Pt₅SrGe₂ (Immm, no. 71) was studied in r2SCAN meta-GGA, where its shear modulus equals 62.8 GPa, its Young's modulus equals 167 GPa, its Poisson ratio equals 0.33, its density equals 14.1 g/cm³, its hydrostatic bulk modulus equals 156 GPa and its universal anisotropy index equals 0.47. Within r2SCAN+U, the ε-Fe₂O₃ (120) surface (O (out of Fe₂O₄) termination above half a layer of O, half a layer of Fe₂O₂, half a layer of Fe₄O₄, half a layer of Fe₂O₂, half a layer of O, Fe, Fe₂O₃ (out of Fe₂O₄) and O, from the bulk band edges) is found to have a surface electron affinity of 4.90 eV. Measurements on Fe2O3 (α, R-3c) find a surface electron affinity of 4.5 eV. Within r2SCAN+SOC, hole carriers in KBO₂ (R3̄c, no. 167) is found to have a highest power factor over relaxation time (300 K) of 6.2 ×10¹⁰ W/(m K² s), a highest power factor over relaxation time (600 K) of 7.6 ×10¹⁰ W/(m K² s) and a highest power factor over relaxation time (900 K) of 6.9 ×10¹⁰ W/(m K² s). InAg₂Sr₂ (C2/m, no. 12) was studied in r2SCAN meta-GGA, where its interband ε2 (0.5 eV) equals 77, its interband ε2 (0.75 eV) equals 54, its interband ε2 (1 eV) equals 32, its interband ε2 (1.25 eV) equals 23, its interband ε2 (1.5 eV) equals 19 and its interband ε2 (2 eV) equals 11. Recoil-free γ-ray resonance absorption by gadolinium-155 in In₂CdMg₃Gd₂La (Amm2, no. 38) was studied in r2SCAN meta-GGA, where its isomer shift against a source in SmPd3 (Gd) equals 0.41 mm/s, its quadrupole coupling (Gd) equals -4.79 mm/s, its field gradient Vzz (Gd) equals -10.9 ×10²¹ V/m² and its field gradient's asymmetry (Gd) equals 0.73. Within r2SCAN+rVV10 with HSE06 band edges, Vac(Se) in Bi₂Ge₂Se₅ (P3̄m1, no. 164) (2d position, fractional coordinates 1/3, 2/3, 0.41) (remark: further charges may be stable; By its imaginary polar vibration the perfect crystal would distort at 0 K, and these numbers are for the undistorted form) is found to have a zero phonon line (hole capture at charge +1) of 0.51 eV, a relaxation energy (hole capture at charge +1) of 0.21 eV, a mean phonon energy (hole capture at charge +1) of 12 meV, a lower bound on the Huang Rhys factor (hole capture at charge +1) of 17.4, a classical barrier to nonradiative capture (hole capture at charge +1) of 0.11 eV and an emission peak if radiative (hole capture at charge +1) of 0.31 eV. Within PET-OMAD-S (machine-learned potential), ordered Ga₀.₁₂₅Al₀.₈₇₅P (P3m1, no. 156) is found to have a shear modulus (Hill average) of 40.80 GPa, a Young's modulus (Hill average) of 104.9 GPa, an elastic constant C11 of 140.9 GPa, an elastic constant C12 of 59.03 GPa, an elastic constant C13 of 42.88 GPa and an elastic constant C33 of 162.4 GPa. Within r2SCAN meta-GGA, Pd₉Rh₃Ta₄ (P6̄m2, no. 187) is found to have a states at the Fermi level of 0.27 per eV per atom. Hf4CNS2 (P-3m1) was studied in r2SCAN meta-GGA, where its field gradient Vzz (S) equals 3.76 ×10²¹ V/m², its field gradient's asymmetry (S) equals 0.00, its quadrupole coupling size (S) equals 6.30 MHz and its highest NQR line (S) equals 3.15 MHz. Au₄Pd₃Mn₂ (C2/m, no. 12) was studied in r2SCAN meta-GGA, where its nearest neighbours (Mn–Pd) equals 2.78 Å, its nearest neighbours (Pd–Au) equals 2.80 Å and its nearest neighbours (Au–Au) equals 2.81 Å. Within r2SCAN meta-GGA, ordered LaNi₂Sb₀.₅As₁.₅ (P4̄m2, no. 115) is found to have a states at the Fermi level per eV per atom of its element (La 5d) of 0.34, a states at the Fermi level per eV per atom of its element (La 4f) of 0.074, a states at the Fermi level per eV per atom of its element (Ni 3d) of 0.54, a states at the Fermi level per eV per atom of its element (Sb 5s) of 0.032, a states at the Fermi level per eV per atom of its element (Sb 5p) of 0.20 and a states at the Fermi level per eV per atom of its element (As 4s) of 0.022. Within r2SCAN meta-GGA, the InAc₂Te (331) surface (Fm3̄m, no. 225) is found to have a surface energy of 0.49 J/m². Ni3Ti-type Pt₃Ti (+2% (0001) biaxial strain) was studied in r2SCAN meta-GGA, where its lattice constant a equals 5.667 Å, its lattice constant c equals 8.909 Å, its density equals 16.97 g/cm³, its mean distance to the nearest neighbour equals 2.763 Å, its shortest distance from Pt to its first shell of neighbours equals 2.762 Å and its longest distance from Pt to its first shell of neighbours equals 2.839 Å. In the lab, unstrained Pt3Ti (D0_24, P63/mmc) shows a = 5.52, c = 9.019 Å. Co(Mg) in Mg₂CaN₂ (P3̄m1, no. 164) was studied in r2SCAN with HSE06 band edges, where its unpaired electrons (charge +2) equals 5, its unpaired electrons (charge +1) equals 4, its unpaired electrons (charge 0) equals 3 and its unpaired electrons (charge -1) equals 2. Within r2SCAN+rVV10, Gd₂BiO₂(001) on a hexagonal Si₃N₄(101̄0) substrate is found to have a shortest distance across of 2.44 Å and an interface dipole of -1.27 eV. Ti5NbCo4 (P4/mmm) was studied in r2SCAN meta-GGA, where its bulk modulus equals 155 GPa. Ir₃V (P6₃/mmc, no. 194) was studied in r2SCAN meta-GGA, where its volume equals 13.8 Å³ per atom. Experiment gives Ir3V (Pm-3m) a volume of 13.85 Å³/atom (diffraction). FeTh2S5 (C2/c) was studied in HSE06 hybrid DFT, where its electronic permittivity equals 7.70, its refractive index equals 2.77, its birefringence equals 0.083, its reflectance below the gap equals 0.221 and its electronic polarisability equals 28.5 Å³ per formula unit. Within r2SCAN meta-GGA, NiSc6Se5 (C2/m) is found to have a volume of 20.4 Å³ per atom. Within DD-RSH-CAM, a substitutional vanadium impurity at the Mg site in AlMg₂CuSe₄ (I4̄2m, no. 121) is found to have a transition level above valence band (+3/+1) of 0.98 eV, a transition level below conduction band (+3/+1) of 2.71 eV, a transition level above valence band (+1/0) of 1.08 eV and a transition level below conduction band (+1/0) of 2.61 eV. Within r2SCAN meta-GGA, Ni₂CoThY₃KC₉ (Pmn2₁, no. 31) is found to have an energy of formation of -0.30 eV per atom. Within r2SCAN meta-GGA, SnCs₂Ge₃O₉ (P6₃/m, no. 176) is found to have a volume of 16.2 Å³ per atom. Measurements on SnCs2Ge3O9 (P63/m) find a volume of 16.06 Å³/atom (diffraction). Within r2SCAN+rVV10, C₁₂H₁₀BrCuN₆ (P1̄, no. 2) is found to have a volume of 10.2 Å³ per atom. Within G₀W₀@r2SCAN, ZrHf₄N₄ (I4/m, no. 87) is found to have a lifetime of electrons at 2 eV by G0W0 of 7.2 fs, an inelastic mean free path of electrons at 2 eV by G0W0 of 4.0 nm, an inelastic mean free path of electrons at 5 eV by G0W0 of 0.6 nm, a lifetime of holes at 2 eV by G0W0 of 5.4 fs and an inelastic mean free path of holes at 2 eV by G0W0 of 2.5 nm.